crystal	space group	system	expt.	theory	remark	result
KV3O5	P21	-	-	r2SCAN+U	-	theoretical band gap 0.8 eV
CuI with Li impurities at 10^15 cm⁻³, grown at 290 °C under conditions corresponding to 1 on a scale from anion-poor (0) to anion-rich (1)	-	-	-	VASP (PBEsol with hybrid band edges)	-	log10 hole carrier concentration (cm-3) 19.31; acceptor transition level relative to the VBM 0.150 eV; decimal logarithm of the compensation charge density in cm⁻³ 17.29; log₁₀(solubility/cm⁻³) 21.35; dopant chemical potential relative to saturation -0.709 eV
NaCl-type BaS	-	ε$_{biax}$ = -1.6% in the (110) plane	unstrained BaS (Fm-3m): bulk modulus 39.42 GPa (powder)	DFT (PBEsol)	-	bulk modulus B$_0$ 51 GPa
PtCu$_2$	Immm	-	-	PET-OMAD-S (machine-learned potential)	-	bulk modulus B$_0$ 188 GPa
VFeB$_3$	Cmcm	-	-	r2SCAN meta-GGA	-	bulk modulus B$_0$ 277 GPa
LiNiCuSi	F-43m	-	-	r2SCAN meta-GGA	-	formation energy from the elements -0.3 eV/atom
GaAlS$_3$	R-3	-	-	r2SCAN meta-GGA	doubtful	CBM effective mass 0.16 m₀
diamond cubic Si	-	at a pressure of 6 GPa	Si (Fd-3m) at ambient pressure: linear thermal expansion coefficient 2.6 10⁻⁶/K (substrate)	DFT (PBE)	doubtful	average linear thermal expansion coefficient at 300 K 1.100 ×10⁻⁶ K⁻¹